DFT results

Task: estimate the PBEsol result for cubic Rb2LiPF6 (Fm-3m).
Answer: bulk modulus 44 GPa

Task: estimate the r2SCAN+rVV10 result for monoclinic Rb2Ge2S5 (C2/c).
Answer: bulk modulus 17 GPa

Task: estimate the r2SCAN result for orthorhombic Mn5Ga3 (Cmmm).
Answer: bulk modulus 78 GPa

Q: What does r2SCAN+rVV10 give for hexagonal Ba4IrCuZn2 (P-6m2)?
A: The bulk modulus is 20 GPa.

Q: What does PET-MAD-S 1.6 (machine-learned potential) give for cubic RhAgCu2 (Fm-3m)?
A: The bulk modulus is 153 GPa.

Task: estimate the PET-OMat-S (machine-learned potential) result for rhombohedral YIn3GaN5 (R3m).
Answer: bulk modulus 120 GPa

Q: What does r2SCAN give for tetragonal Zr2CoNiBi2 (P-4m2)?
A: The bulk modulus is 123 GPa.

Task: estimate the r2SCAN result for ZnV3O7 (Pnma).
Answer: bulk modulus 82 GPa

Task: estimate the r2SCAN+rVV10 result for YPS4 (P-1).
Answer: bulk modulus 23 GPa

Task: estimate the r2SCAN result for tetragonal SrCa2MgPd (P4/mmm).
Answer: bulk modulus 29 GPa

Q: What does r2SCAN give for hexagonal Mn2BiSb (P-6m2)?
A: The bulk modulus is 50 GPa.

Task: estimate the r2SCAN result for YMnCoSi2 (P4/nmm).
Answer: bulk modulus 119 GPa

Q: What does r2SCAN give for cubic Ni4PdAu (F-43m)?
A: The bulk modulus is 195 GPa.

Q: What does r2SCAN give for enargite-type Cu3SbS4?
A: The bulk modulus is 76 GPa.

Q: What does r2SCAN give for tetragonal BaIr2Ge2 (I4/mmm)?
A: The bulk modulus is 78 GPa.

Q: What does PBEsol give for monoclinic AgCuAl2 (Cm)?
A: The bulk modulus is 111 GPa.

Task: estimate the r2SCAN result for tetragonal ordered Ba0.75Ca0.25Mg (P4/mmm).
Answer: bulk modulus 18 GPa

Q: What does r2SCAN give for tetragonal Sr3AgO4 (P4/mmm)?
A: The bulk modulus is 95 GPa.

Q: What does LDA give for AuScHf2N2 (P63/mmc)?
A: The bulk modulus is 211 GPa.

Task: estimate the r2SCAN+rVV10 result for C10H8B2N4F4 (C2/m).
Answer: bulk modulus 16 GPa

Experiment gives YFe4P12 (Im-3) a bulk modulus of 144 GPa (filled skutterudite).
Q: What does r2SCAN give for filled skutterudite YFe4P12?
A: The bulk modulus is 166 GPa.

Task: estimate the MACE-MPA-0 (machine-learned potential) result for orthorhombic CsCa2BiO5 (Immm).
Answer: bulk modulus 82 GPa

Experimentally, ZrGeO4 (I41/a) has a bulk modulus of 238 GPa (high-pressure angle-dispersive powder X-ray diffraction).
Q: What does MACE-MPA-0 (machine-learned potential) give for ZrGeO4 (R-3m)?
A: The bulk modulus is 212 GPa.

Task: estimate the r2SCAN result for tetragonal Zr2TaTc4C3 (I4/mmm).
Answer: bulk modulus 273 GPa

Q: What does r2SCAN give for hexagonal Eu7Cl2F12 (P-6)?
A: The bulk modulus is 72 GPa.

Q: What does r2SCAN give for tetragonal Co8Ga (I4/mmm)?
A: The bulk modulus is 198 GPa.

Task: estimate the r2SCAN result for rhombohedral NaSrOsTcO6 (R3).
Answer: bulk modulus 185 GPa

Q: What does r2SCAN give for monoclinic Ti2Mo6Al (C2/m)?
A: The bulk modulus is 210 GPa.

Q: What does r2SCAN+U give for trigonal Mn2TiO6 (P-31m)?
A: The bulk modulus is 243 GPa.

Task: estimate the r2SCAN result for monoclinic NiPt3Si4 (P2_1/m).
Answer: bulk modulus 189 GPa

In the lab, Sc2O3 (Ia-3) shows a bulk modulus of 189 GPa (powder, equation of state).
Q: What does SCAN give for cubic Sc2O3 (Ia-3)?
A: The bulk modulus is 185 GPa.

Task: estimate the MACE-MPA-0 (machine-learned potential) result for Sc12AlSn3 (P4/mmm).
Answer: bulk modulus 60 GPa